First-principles data

Compound  Symmetry  Case  Method  Remark  Result  measured
CsNaFe2Br8  P-1  -  r²SCAN+U+rVV10  -  mean Bader charge on cesium atoms 0.88 e; mean Bader charge on sodium atoms 0.88 e; mean Bader charge on iron atoms 1.43 e; mean Bader charge on bromine atoms -0.58 e  -
Tl6Ti2O6S  C2/m, no. 12  -  r²SCAN+rVV10  -  magnetization M 0.0 μ_B/atom  -
K2HgSnTe2Se2  Fmm2, no. 42  -  r²SCAN+rVV10  -  number of electrons in occupied 5p states per Sn atom 2.2; number of electrons in occupied 5s states per Te atom 1.8; tellurium 5s band centre (filled states only, valence band top at zero) -10.34 eV; number of electrons in occupied 5p states per Te atom 4.7; tellurium 5p band centre (filled states only, valence band top at zero) -1.57 eV; number of electrons in occupied 4p states per Se atom 4.8  -
V2O5  C2/m, no. 12  at a temperature of 300 K  r²SCAN+rVV10  -  median MFP of heat-carrying phonons 24 nm; median group velocity vg of the heat carriers 3.5 km/s; κ-weighted median phonon relaxation time 6.3 ps  -
Cs2Zn3Se4  Ibam, no. 72  -  HSE06 hybrid DFT  -  magnetization M 0.0 μ_B/atom  -
AgInTe2  P-4m2, no. 115  -  r²SCAN+SOC  The undoped crystal's own electrons and holes change the coefficient by 10 μV/K or more up to 10¹⁸ per cm³ at 300 K, up to 10¹⁹ at 600 K and up to 10²⁰ at 900 K, and the second set's often at heavier doping and lower temperature too. Those values, of which some even have their sign reversed, hang on the gap, and on giving electrons and holes the same relaxation time. r2SCAN usually makes a gap too narrow. HSE06 gives these bands a gap of 0.45 eV  electrical conductivity per relaxation time σ/τ of the undoped material at 300 K 0.076 ×10¹⁸ per Ω m s; electrical conductivity per relaxation time σ/τ of the undoped material at 600 K 0.53 ×10¹⁸ per Ω m s; electrical conductivity per relaxation time σ/τ of the undoped material at 900 K 1.4 ×10¹⁸ per Ω m s  -
Sr2AsN2  C2/m  -  r2SCAN meta-GGA  -  abs(CQ) for As 65.6 MHz; maximum arsenic nuclear quadrupole resonance (NQR) frequency 32.9 MHz; nitrogen electric field gradient (Vzz) 7.52 ×10²¹ V/m²; ηQ(N) 0.05; abs(CQ) for N 3.72 MHz; maximum nitrogen nuclear quadrupole resonance (NQR) frequency 2.83 MHz  -
NaLa2PaSe6  R3  -  r²SCAN+rVV10  -  energy above the hull (EAH) 84 meV/atom; atomisation energy per atom 5.14 eV per atom; D_calc 5.42 g/cc; heat of formation with spin-orbit effects included -1.878 eV per atom  -
Cs4MnFe3O8  P1, no. 1  -  HSE06 hybrid DFT  -  calculated smallest valence-to-conduction band separation at the same k-point 2.95 eV; D_calc 4.58 g/cc; energy relative to competing phases 37 meV/atom  -
full-Heusler Co2ZrGa  Fm-3m, no. 225  -  r2SCAN meta-GGA  -  G 89.3 GPa; tensile modulus 224 GPa; Poisson's ratio 0.26; D_calc 8.29 g/cc; bulk modulus under hydrostatic loading 153 GPa; universal anisotropy index A^U 0.10  -
melt-quenched amorphous Si0.75Al0.16La0.09O1.875  -  -  r2SCAN meta-GGA  a learned potential made the glass  formation energy per atom -3.019 eV per atom  -
wurtzite HgSe  -  -  PET-OMat-S (machine-learned potential)  -  incompressibility 39 GPa  HgSe (F-43m): bulk modulus = 51.66 GPa (ultrasonic elastic constants)
Ba2TiVO6  I4/mmm  -  r²SCAN+U  -  closest V–O contact distance 1.86 Å; closest Ti–O contact distance 1.97 Å; closest Ba–O contact distance 2.81 Å  -
Sr2NiZn2As3  P63/mmc  -  r2SCAN meta-GGA  -  D_calc 5.56 g/cc; energy relative to competing phases 42 meV/atom; atomisation energy per atom 3.29 eV per atom; electronic density of states at the Fermi level N(EF) 0.31 per eV per atom  -
YScAg4  Cmmm, no. 65  -  r2SCAN meta-GGA  -  Drude plasma energy ħΩ_p 4.02 eV; rms band velocity at the Fermi level 5.76 ×10⁵ m/s; ρ0 × λ 18.9 ×10⁻¹⁶ Ω m²; minimum unscreened plasma frequency 3.73 eV; largest intraband plasma frequency 4.24 eV; ρλ product along the best axis 18.1 ×10⁻¹⁶ Ω m²  -
Tl2In10Sn3Te19  C2, no. 5  -  HSE06 hybrid DFT  -  calculated smallest valence-to-conduction band separation at the same k-point 1.49 eV  -